For At, the electron affinity is 233 kJ/mol. Ru has an electron affinity of 101 kJ/mol. As has an electron affinity of 78 kJ/mol. In the gas phase, S has an electron affinity of 200 kJ/mol as a free atom. The electron affinity of the Rb atom is 47 kJ/mol. The electron affinity of U is 30 kJ/mol. The electron affinity of the Re atom is 5.8 kJ/mol. Sn has an electron affinity of 107 kJ/mol. In the gas phase, Pt has an electron affinity of 205 kJ/mol as a free atom. The electron affinity of Mn is not positive, as its atom forms no stable anion.